Q: What does r²SCAN+rVV10 give for PtSe6Br2 in P-1, No. 2?
A: The theoretical smallest direct gap is 1.257 eV.

Measurements on PbO (P4/nmm) find a smallest direct gap of 2.84 eV (300 K, optical absorption).
Q: What does B1WC give for plumbous oxide in Imm2, No. 44?
A: The theoretical smallest direct gap is 2.478 eV.

Task: estimate the DFT-r2SCAN result for PtSSe in C2/m.
Answer: theoretical smallest direct gap 0.769 eV

Q: What does M06 give for MgCa5S6 in C2/m, No. 12?
A: The theoretical smallest direct gap is 5.133 eV.

Task: estimate the HSE12 result for In8As7Sb in P-4m2 (+1.2% biaxial strain in the (001) plane).
Answer: theoretical smallest direct gap 0.420 eV

Task: estimate the DFT-r2SCAN result for Y3ScO6 in R-3 (+4.5% uniaxial strain along [0001]).
Answer: theoretical smallest direct gap 4.922 eV

Q: What does DFT (LDA) give for WOCl4 in I4?
A: The theoretical smallest direct gap is 1.827 eV.

Q: What does PBE0 give for Ga3AlAsP3 in Pmm2?
A: The theoretical smallest direct gap is 2.869 eV.